B3LYP predicts that tetragonal AgGaS₂ has a Debye temperature of 270 K. In the lab, it shows a Debye temperature of 255 K.
WC gives monoclinic MgPbSn₄Se₆ (P2/m) (remark: doubtful: it includes the strain energy of another functional's geometry) an energy of formation of -0.57 eV per atom.
r²SCAN predicts that monoclinic MgPdZn₃ (P2₁/m) has a states at the Fermi level of 0.23 per eV per atom.
r²SCAN gives monoclinic Sr₂CuF₈ (C2/m) a mean Bader charge (Sr) of 1.75 e, a mean Bader charge (Cu) of 1.69 e and a mean Bader charge (F) of -0.65 e.
r²SCAN+SOC predicts that holes in C7H4N3OTl (P-1) (remark: The holes are so heavy that they may hop rather than move in bands, which the calculation assumes) has a Seebeck coefficient at 600 K (doping 1e+18 per cm³) of 726 μV/K, a Seebeck coefficient at 600 K (doping 1e+19 per cm³) of 528 μV/K, a Seebeck coefficient at 600 K (doping 1e+20 per cm³) of 328 μV/K and a Seebeck coefficient at 600 K (doping 1e+21 per cm³) of 121 μV/K.
r²SCAN gives Ba2CuGa3Sn4 (P-4m2) an interband ε2 (0.5 eV) of 45, an interband ε2 (0.75 eV) of 28, an interband ε2 (1 eV) of 18, an interband ε2 (1.25 eV) of 18, an interband ε2 (1.5 eV) of 24 and an interband ε2 (2 eV) of 24.
HSE06 gives cubic Ba₄O₃ (P4̄3m) (under biaxial strain of +1.2% in the (111) plane) a lowest optical phonon at the zone centre (negative if imaginary) of 78.59 cm⁻¹.
HSE06+SOC gives holes in BaMg(CO3)2 (R-3c) a Seebeck coefficient at 900 K (doping 1e+18 per cm³) of 769 μV/K, a Seebeck coefficient at 900 K (doping 1e+19 per cm³) of 571 μV/K, a Seebeck coefficient at 900 K (doping 1e+20 per cm³) of 374 μV/K and a Seebeck coefficient at 900 K (doping 1e+21 per cm³) of 186 μV/K.
r²SCAN+rVV10 gives monoclinic Co₂MnTe₆ (C2/m) a density of 7.06 g/cm³.
r²SCAN predicts that hexagonal Sc₃Pt₂Ga₃ (P6̄2m) has a field gradient Vzz (Sc) of 3.83 ×10²¹ V/m², a field gradient's asymmetry (Sc) of 0.42, a quadrupole coupling size (Sc) of 20.4 MHz, a highest NQR line (Sc) of 4.29 MHz, a field gradient Vzz (Ga) of -6.49 ×10²¹ V/m² and a field gradient's asymmetry (Ga) of 0.41.
r²SCAN gives tetragonal ScIn₂Sn (P4/mmm) a mean Bader basin volume (Sc) of 13.3 Å³, a mean Bader basin volume (In) of 25.3 Å³ and a mean Bader basin volume (Sn) of 29.0 Å³.
r²SCAN+U gives trigonal CsInUBr₆ (P3̄1c) a site moments (U) of 1.98 μB.
r²SCAN+rVV10 predicts that C24H22O4 (P-1) has a gap slope with pressure of -50.0 meV/GPa, a computed gap slope with log volume of 0.60 eV, a computed least direct gap slope with log volume of 0.41 eV and a hydrostatic bulk modulus of 12.0 GPa.
r²SCAN+SOC gives rhombohedral In₃Al₂P₂Bi₃ (R3m) an energy of formation of -0.08 eV per atom.
r²SCAN+D3(BJ)-ATM predicts that the (010) surface of Al2O3 (C2/c) (8.6 Å film) has a surface ionization energy of 7.31 eV.
r²SCAN gives tetragonal Y₅BS₄ (I4/m) a resistivity times mean free path along worst axis of 22.8 ×10⁻¹⁶ Ω m².